First-principles data

1. Hg₄Se₂STe [No. 6]: Stillinger-Weber (force field) volume per atom 29 Å3/atom
2. Ca₂AlBiO₆ [No. 87]: DFT-r2SCAN volume per atom 12 Å3/atom
3. Li₄Al₂Ga₂Te₅Se₃ [No. 1]: DFT-PBEsol volume per atom 27 Å3/atom
4. Cu₄AgSb [No. 216]: DFT-r2SCAN volume per atom 14 Å3/atom
5. La₂SbO₅ [No. 2]: r²SCAN+rVV10 volume per atom 16 Å3/atom
6. Y₂Rh₃In₅ [No. 36]: DFT-r2SCAN volume per atom 21 Å3/atom
7. Y₂Sn₂Te [No. 38]: DFT-r2SCAN volume per atom 28 Å3/atom
8. C₄H₉NO [No. 14]: r²SCAN+rVV10 volume per atom 8 Å3/atom [experimental value: volume 8.71 Å³/atom (150 K, diffraction)]
9. Ga4P3Bi [P-43m]: MACE-MPA-0 (machine-learned potential) volume per atom 24 Å3/atom
10. Ba₉Pb₃N₂ [No. 164]: DFT-r2SCAN volume per atom 37 Å3/atom
11. ScRu₂P₂ [No. 139]: DFT-r2SCAN volume per atom 15 Å3/atom
12. Fe₃TiSi₂ [No. 164]: DFT-r2SCAN volume per atom 11 Å3/atom
13. MnGaAl2As4 [I-42m]: DFT-r2SCAN volume per atom 23 Å3/atom
14. ZrAuCuSn [No. 216]: DFT-r2SCAN volume per atom 18 Å3/atom
15. beta-yttrium disilicate, +1% (001) biaxial strain: MACE-MPA-0 (machine-learned potential) volume per atom 14 Å3/atom [experimental value: unstrained Y2Si2O7 (C2/m): volume 12.91 Å³/atom (100 K, diffraction)]
16. 8H-zinc sulfide, -1.2% (101̄0) biaxial strain: Stillinger-Weber (force field) volume per atom 20 Å3/atom [experimental value: unstrained ZnS (8-layer polytype, P63mc): volume 19.71 Å³/atom (diffraction)]